[DFT (r2SCAN)] SnCu (Cmcm): unscreened Drude plasma frequency ħω_p = 8.39 eV, lowest bare plasma energy over all polarisations = 7.63 eV, lowest plasmon energy = 14.20 eV, plasmonic FOM (−Re ε/Im ε) at 633 nm = 0.86, solar absorptance of an opaque sample = 22 %, fraction of daylight transmitted by a 10-nm-thick film = 17 %
[r²SCAN+U] NiMg30SrO32 (P4/mmm): opposite-spin valence band edge below the VBM = 0.49 eV, E_CBM(opposite spin) − E_CBM = 0.65 eV
[DFT (LDA)] Y4Ba3O9 (R-3): calculated direct band gap = 3.445 eV [experimental value: Y4Ba3O9 (R3): band gap = 5.59 eV (powder, diffuse reflectance)]
[DFT (r2SCAN)] LiNa2F3 (Immm): electron effective mass for density of states calculations = 0.63 m₀, Nc at 300 K = 1.3e+19 cm⁻³, energy separation between the two lowest conduction bands = 4.79 eV, hole effective mass mp* = 6.0 m₀, valence-band density-of-states effective mass = 7.7 m₀, effective density of states for holes at T = 300 K = 5.4e+20 cm⁻³
[DFT (r2SCAN)] HfGdF7 (P2_1): Bader volume averaged over Gd sites = 13.8 Å^3, Bader volume averaged over Hf sites = 9.8 Å^3, Bader volume averaged over F sites = 15.8 Å^3
[DFT (r2SCAN)] IrLaBa2 (R3m): R(450 nm) = 33 %, R(550 nm) = 43 %, R(633 nm) = 42 %, R(650 nm) = 43 %
[r²SCAN+rVV10] AuBiAs (P213): average DOS within approximately ±0.4 eV of the Fermi level = 0.410 states/eV per atom
[DFT (r2SCAN)] Pd3MgAs (C2/m): modulus of rigidity = 40.0 GPa, Young's modulus = 108 GPa, Poisson's ratio (μ) = 0.35, volumetric mass density = 8.90 g/cm^3, bulk modulus under hydrostatic loading = 123 GPa, elastic anisotropy (universal index) = 0.88